Formula, Symmetry, Functional, Result, experimental value
La₂MgMnO₈Sr₂, "Pmm2, orthorhombic", r2SCAN+U, hole effective mass along [001] 2.8 m_0; b-axis hole effective mass 3.8 m_0; hole effective mass along a 9.8 m_0, -
C₁₀H₈N₂O₂S, "P1̄, triclinic", r2SCAN+rVV10, m_h at 4° to [100] 2.9 m_0; hole effective mass at 6° from the b axis 18 m_0; m_h at 4° to the (001) plane normal 46 m_0, -
BaSi7P10, P1, r2SCAN, hole band mass in a direction inclined at 34° to [001] 0.75 m_0; effective hole mass along a direction tilted 10° from the normal to the b–c plane 1.4 m_0; hole effective mass m_h* at 35° from the b* axis 5.5 m_0, -
C₃₄H₃₈N₄O₂, "P1̄, triclinic", r2SCAN+rVV10, hole effective mass m_h* at 17° to the [101] axis 2.3 m_0; m_h at 30° to [100] 24 m_0, -
CaCuDyTe₃, "P2₁/m, monoclinic", r2SCAN+rVV10, b-axis hole effective mass 0.22 m_0; hole effective mass m_h* at 21° to the [101] axis 2.1 m_0; hole effective mass m_h* at 12° to the [101̄] axis 6.6 m_0, -
MgMn₂O₁₂Si₄, "C2, monoclinic", r2SCAN+U, effective hole mass along a direction tilted 5° from the normal to the b–c plane 2.8 m_0; b-axis hole effective mass 3.9 m_0; hole band mass in a direction inclined at 5° to [001] 12 m_0, -
15R-zinc monosulfide, -, r2SCAN, basal-plane hole effective mass 1.0 m_0; hole effective mass along [001] 1.3 m_0, "ZnS (hexagonal): hole mass = 1.4 m_e (along c, heavy hole); ZnS (α, P63mc): hole mass = 0.5 m_e (in the basal plane)"
CrF₅SZn, "P1, triclinic", r2SCAN+U, m_h* along [101] 9.8 m_0; hole effective mass m_h* at 10° to the [101̄] axis 14 m_0, -
C2H10Cl4CuN2, P21/c, r2SCAN+rVV10, hole effective mass along [001] 1.1 m_0; b-axis hole effective mass 1.1 m_0, -
AlNbO₅Sr, "C2/c, monoclinic", r2SCAN, m_h at 9° to [100] 1.9 m_0; m_h at 9° to the (001) plane normal 2.8 m_0; b-axis hole effective mass 8.0 m_0, -
Cs2HgZn2Se4, C2/m, r2SCAN+rVV10, b-axis hole effective mass 0.30 m_0; m_h at 21° to the (001) plane normal 14 m_0; m_h* along [101̄] 47 m_0, -
calcium pyroselenite, "C2/c, monoclinic", r2SCAN, m_h at 6° to the (001) plane normal 2.5 m_0; m_h at 6° to [100] 5.9 m_0; b-axis hole effective mass 9.1 m_0, -
La3SbSe6, Cmc21, r2SCAN+rVV10, hole effective mass along [001] 1.5 m_0; hole effective mass along a 3.4 m_0; b-axis hole effective mass 3.5 m_0, -
C₂₄H₁₈N₄, "P1̄, triclinic", r2SCAN+rVV10, effective hole mass along a direction tilted 20° from the normal to the b–c plane 8.7 m_0; hole effective mass m_h* at 7° to the [11̄1̄] axis 12 m_0, -
As₂Cs₃KRb₂, "P3m1, trigonal", r2SCAN+rVV10, basal-plane hole effective mass 2.3 m_0; hole effective mass along [001] 2.8 m_0, -
indium(II) telluride, "P6₃/mmc, hexagonal", r2SCAN+rVV10, basal-plane hole effective mass 1.1 m_0; hole effective mass along [001] 0.10 m_0, "InTe (I4/mcm): hole mass = 0.2 m_e (in the basal plane, ARPES), hole mass = 2 m_e (along c, ARPES)"
F₆GaKMg, "Imma, orthorhombic", r2SCAN, hole effective mass along a 2.9 m_0; hole effective mass along [001] 16 m_0; b-axis hole effective mass 21 m_0, -
C14H15ClO2, P21, r2SCAN+rVV10, b-axis hole effective mass 9.5 m_0; effective hole mass along a direction tilted 31° from the normal to the b–c plane 10 m_0; hole effective mass m_h* at 8° to the [101̄] axis 40 m_0, -
Ba₂Se₆Tl₃U, "C2/m, monoclinic", r2SCAN+rVV10, m_h at 8° to the (001) plane normal 2.6 m_0; m_h at 8° to [100] 5.0 m_0; b-axis hole effective mass 7.4 m_0, -
Cu₂GeS₂Te₂Zn, "C2, monoclinic", r2SCAN, m_h at 25° to the (001) plane normal 0.70 m_0; b-axis hole effective mass 0.82 m_0; m_h at 25° to [100] 0.95 m_0, -
Bi3IrS6, P21/m, r2SCAN+rVV10, hole effective mass m_h* at 3° to the [101] axis 0.70 m_0; hole effective mass m_h* at 17° to the [101̄] axis 1.2 m_0; b-axis hole effective mass 2.0 m_0, -
Ce₂Cl₆K, "C2/c, monoclinic", r2SCAN+U, hole effective mass along [001] 7.9 m_0, -
AuRbTe₃Zr, "P2₁/m, monoclinic", r2SCAN+rVV10, b-axis hole effective mass 0.18 m_0; m_h* along [101] 0.87 m_0; hole effective mass m_h* at 12° to the [101̄] axis 5.5 m_0, -
dipotassium diselenide, "P6̄2m, hexagonal", r2SCAN+rVV10, basal-plane hole effective mass 3.0 m_0; hole effective mass along [001] 0.89 m_0, -
BaCrCuS₃, "Cmcm, orthorhombic", r2SCAN, hole effective mass along a 0.42 m_0; hole effective mass along [001] 1.9 m_0; b-axis hole effective mass 5.1 m_0, -
disilver dichromate, "P1̄, triclinic", r2SCAN, hole effective mass at 45° from the b axis 1.8 m_0; m_h at 33° to the (001) plane normal 4.2 m_0; effective hole mass along a direction tilted 30° from the normal to the b–c plane 9.7 m_0, -
SrCo3O(PO4)3, P21/m, r2SCAN+U, m_h at 7° to the (001) plane normal 23 m_0; b-axis hole effective mass 25 m_0, -
CaCdLi₂Sb₂, "Pmc2₁, orthorhombic", r2SCAN, hole effective mass along a 0.16 m_0; hole effective mass along [001] 0.72 m_0; b-axis hole effective mass 4.4 m_0, -
Cl₆CrHgNa, "P3̄1c, trigonal", r2SCAN+U+rVV10, basal-plane hole effective mass 15 m_0; hole effective mass along [001] 18 m_0, -
I₆NaU, "C2, monoclinic", r2SCAN+U, b-axis hole effective mass 1.2 m_0; hole effective mass m_h* at 6° to the [101] axis 1.6 m_0; hole effective mass m_h* at 6° to the [101̄] axis 12 m_0, -
Ba₂Ir₃O₁₂Sn, "C2, monoclinic", r2SCAN, b-axis hole effective mass 2.8 m_0; m_h at 19° to the (001) plane normal 8.1 m_0; m_h at 19° to [100] 17 m_0, -
CuGaMnS₃, "Cm, monoclinic", r2SCAN, b-axis hole effective mass 0.48 m_0; hole band mass in a direction inclined at 3° to [001] 3.4 m_0; effective hole mass along a direction tilted 3° from the normal to the b–c plane 35 m_0, -